Calculations on Y3Pd4Si4 [Immm, no. 71] with r2SCAN meta-GGA yield a CIE 1976 lightness of 75, an a* of 1, a yellowness (b*) of 20 and a C* value in CIELAB color space of 20.
With r2SCAN meta-GGA, we obtain for Ag2O [P42/mnm] a V/N of 15.8 Å3/atom. In experiments on Ag2O (Pn-3m), the volume is 17.50 Å³/atom (diffraction).
With AM05, we obtain for a neutral missing K atom in RbKCaH4 [I4mm, no. 107] (35-atom cell) a net spin magnetic moment per cell of 1 μ_B and a maximum local spin moment of 0.173 μ_B.
With r2SCAN meta-GGA, we obtain for Ba4PdSn [C2/c, no. 15] a net spin magnetic moment including spin–orbit interaction of 0.57 μB per formula unit.
With r2SCAN meta-GGA, we obtain for KCu2(SeO4)2(OH)2 [C2/m] a computed band gap of 0.50 eV.
With HSE06 hybrid DFT, we obtain for BaNbNiAs2 [I-4m2, no. 119] a computed band gap of 0.00 eV.
With rVV10, we obtain for C26H34N4 [P-1, no. 2] a computed min. direct gap of 1.602 eV.
With r2SCAN+U, we obtain for NiIn2SnO6 [R3] a B0 of 176 GPa.